{"formula": "MoGaSb", "sg": "I4mm", "case": "lattice fixed to that of MoAlSb", "xc": "GGA-PBEsol", "computed band gap [eV]": 0.0}
{"formula": "Mg5NbO6", "sg": "C2/m", "xc": "PBEsol+SOC", "remark": "doubtful: a missing or small moment may come from starting with too little spin, or none", "computed band gap [eV]": 0.0}
{"formula": "AuZnAl", "sg": "F-43m", "xc": "r²SCAN", "computed band gap [eV]": 0.0}
{"formula": "Ti4IrRh3Sb4", "sg": "P-43m", "xc": "r²SCAN", "computed band gap [eV]": 1.0}
{"formula": "Ba2TbSbO6", "sg": "Fm-3m", "xc": "HSE06", "computed band gap [eV]": 4.4}
{"formula": "AsP", "sg": "C2/m", "xc": "HSE06", "computed band gap [eV]": 0.4, "lab value": "P0.5As0.5 (alloy, Cmce): band gap 0.26 eV (absorption edge from polarised infrared reflection)"}
{"formula": "EuCrAmSnO6", "sg": "F-43m", "xc": "HSE06", "computed band gap [eV]": 0.0}
{"formula": "K3TbCl6", "sg": "P21/c", "xc": "HSE06", "remark": "4f levels left out", "computed band gap [eV]": 6.9}
{"formula": "PbB2ZrO6", "sg": "R-3", "case": "pressurized to 12 GPa", "xc": "DD-r2SCANH", "computed band gap [eV]": 6.0}
{"formula": "CaGa2O4", "sg": "P212121", "xc": "GGA-PBEsol", "computed band gap [eV]": 2.7}
{"formula": "RhPtP", "sg": "F-43m", "xc": "r²SCAN", "computed band gap [eV]": 0.0}
{"formula": "ZnIn2SnO6", "sg": "R3", "case": "uniaxial [0001] strain of +1.2%", "xc": "r2SCAN0", "computed band gap [eV]": 4.1}
{"formula": "LaOI", "sg": "P4/nmm", "xc": "HSE06", "computed band gap [eV]": 4.6, "lab value": "band gap 4.82 eV (powder, diffuse reflectance)"}
{"formula": "ScInN2", "sg": "I41/amd", "case": "pressurized to 5 GPa", "xc": "r²SCAN", "computed band gap [eV]": 2.0}
{"formula": "Yb3AgO6", "sg": "P-1", "xc": "HSE06", "computed band gap [eV]": 2.2}
{"formula": "Rb2AgAu3I8", "sg": "C2/c", "xc": "HSE06", "computed band gap [eV]": 1.1}